Computed values

DD-RSH-CAM with spin-orbit coupling predicts that defect chalcopyrite ZnAl₂Se₄ has a calculated band gap of 3.77 eV. Experiment gives ZnAl2Se4 (I-4) a band gap of 3.52 eV (at 13 K, by optical spectroscopy, on a single crystal).
HSE06 gives half-Heusler ScAuSn a calculated smallest direct gap of 1.744 eV.
r²SCAN+U fit to orders, mean field gives RbCo₂F₇ (space group P2/c) (transition: Néel) a mean-field Néel temperature by the fit to orders of 439 K.
HSE06 gives ThNF (space group R-3m) a formation energy of -2.99 eV per atom.